[r2SCAN+rVV10] AgMg(110) deposited on Nb2C(01−11): work of separation = 2.37 J/m², work of adhesion (at most twice the metal's surface energy) = 2.18 J/m², contact angle = 0 degrees, spacing = 2.25 Å
[r2SCAN+rVV10] amorphous Hf0.76Si0.17Al0.07O1.965 (remark: a learned potential made the glass; this method failed its lab check; its conductivities tend to be low): Allen-Feldman thermal conductivity (600 K) = 0.892 W/(m K)
[r2SCAN+U+rVV10] orthorhombic MnSO3·3H2O (P212121, no. 19): electron density of states mass = 2.0 m_e, effective density of conduction states at 300 K = 7.2e+19 per cm³, distance to the next conduction band of its spin = 0.08 eV, hole mass = 39 m_e, hole density of states mass = 11 m_e, effective density of valence states at 300 K = 9.7e+20 per cm³
[r2SCAN+SOC] Ba3Sr (Cmmm) (remark: doubtful): mean Fermi velocity = 2.786 10⁵ m/s
[r²SCAN] tetragonal Al2MnHf (P4/mmm, no. 123): permittivity at 633 nm (ε1) = -1.4, permittivity at 633 nm (ε2) = 19
[PET-OMat-S (machine-learned potential)] orthorhombic Mo5Ti3 (Amm2, no. 38): volume = 16 Å³/atom
[r²SCAN] orthorhombic Sc2S3 (Fddd, no. 70), neutral sulfur vacancy (V_{S}), in the sulfur-rich limit, 16e position at fractional coordinates 0.37, 0.12, 0.12: unrelaxed formation energy = 4.59 eV, change of net moment = 0.0 μB
[r²SCAN] orthorhombic SnGa2Y2 (Cmmm, no. 65): permittivity at 633 nm (ε1) = -1.4, permittivity at 633 nm (ε2) = 19
[r2SCAN+rVV10 shifted to the HSE06 gap] monoclinic UBiS4 (P2/m, no. 10): refractive index at long wavelengths = 2.73, electronic permittivity = 7.44, refractive index at 589 nm = 2.97, birefringence at long wavelengths = 0.498, birefringence at 589 nm = 0.644, onset of direct absorption at 1 per μm = 2.65 eV
[r2SCAN+rVV10] TlPb2LaS4 (P2/m): mean electron mass = 0.66 m_e
[r2SCAN + SOC] Lu2O2(O2) (C2/m), electrons: highest power factor over relaxation time (300 K) = 18 ×10¹⁰ W/(m K² s), highest power factor over relaxation time (600 K) = 39 ×10¹⁰ W/(m K² s), highest power factor over relaxation time (900 K) = 50 ×10¹⁰ W/(m K² s)
[r²SCAN] monoclinic Mo4Nd2LiRbO16 (C2/c, no. 15): electrons per atom (filled shells, Rb 4p) = 6.0, band centre from the valence band top (filled shells, Rb 4p) = -7.54 eV, electrons per atom (filled shells, Nd 5d) = 1.1, band centre from the valence band top (filled shells, Nd 5d) = -2.97 eV, electrons per atom (filled shells, Mo 4d) = 3.4, band centre from the valence band top (filled shells, Mo 4d) = -3.78 eV
[r2SCAN+rVV10] amorphous Bi0.58Pb0.42O1.29 (remark: a learned potential made the glass; this method failed its lab check; its conductivities tend to be low): Allen-Feldman thermal conductivity at 300 K = 0.369 W/(m K), thermal diffusivity at 300 K = 0.204 mm²/s
[r2SCAN-L] cubic InNi4Gd (F-43m, no. 216): net moment = 1.2 μB/atom; vs measured: saturation moment per atom 1.15 μB (powder, 2 K, SQUID magnetometry)
[r²SCAN] Ti2FeCoPt2Al2 (P-4m2): electrons per atom (filled shells, Pt 5d) = 8.9, band centre from the Fermi level (filled shells, Pt 5d) = -4.82 eV, electrons per atom (filled shells, Al 3p) = 2.6, band centre from the Fermi level (filled shells, Al 3p) = -3.95 eV
[r2SCAN+rVV10] orthorhombic AlScTe3 (Ama2, no. 40): electrons per atom (filled shells, Sc 3d) = 1.6, band centre from the valence band top (filled shells, Sc 3d) = -2.30 eV, electrons per atom (filled shells, Al 3p) = 1.8, electrons per atom (filled shells, Te 5s) = 1.7, band centre from the valence band top (filled shells, Te 5s) = -10.97 eV, electrons per atom (filled shells, Te 5p) = 4.5
[r²SCAN] orthorhombic Ge5Sn (Imm2, no. 44): lowest optical phonon at the zone centre (negative if imaginary) = 66.81 cm⁻¹, mean lattice thermal conductivity at 300 K = 27.99 W/(m K), mean lattice thermal conductivity at 300 K with a single isotope of each element = 30.75 W/(m K)
[HSE06 + SOC] orthorhombic ZrP2 (Pnma, no. 62): undoped conductivity over relaxation time (300 K) = 110 ×10¹⁸ per Ω m s, undoped conductivity over relaxation time (600 K) = 110 ×10¹⁸ per Ω m s, undoped conductivity over relaxation time (900 K) = 110 ×10¹⁸ per Ω m s
[HSE] monoclinic AlSrSiN3 (P21, no. 4): net moment = 0.0 μB/atom
[r²SCAN] tetragonal PdNa2H4 (I4/mmm, no. 139): electrons per atom (filled shells, Pd 4d) = 9.3, band centre from the valence band top (filled shells, Pd 4d) = -1.51 eV, electrons per atom (filled shells, H 1s) = 1.3, band centre from the valence band top (filled shells, H 1s) = -2.19 eV
[GGA-PBEsol] hexagonal ZrMgSe2 (P63/mmc, no. 194): energy of formation = -1.3 eV/atom
[r2SCAN+U] monoclinic FeCs3I3Br2F (Pc, no. 7): largest atomic moment = 3.67 μB, magnetisation = 0.00 T, lead of parallel spins over the best other order = -4.1 meV per magnetic atom
[r²SCAN] monoclinic Al2PdO4 (P21/c, no. 14): net moment = 0.0 μB/atom
[r²SCAN] Rb5SbO5 (C2): electrons per atom (filled shells, Rb 4p) = 5.9, band centre from the valence band top (filled shells, Rb 4p) = -10.69 eV, electrons per atom (filled shells, Sb 5s) = 0.8, band centre from the valence band top (filled shells, Sb 5s) = -6.87 eV, electrons per atom (filled shells, Sb 5p) = 1.2, band centre from the valence band top (filled shells, Sb 5p) = -3.43 eV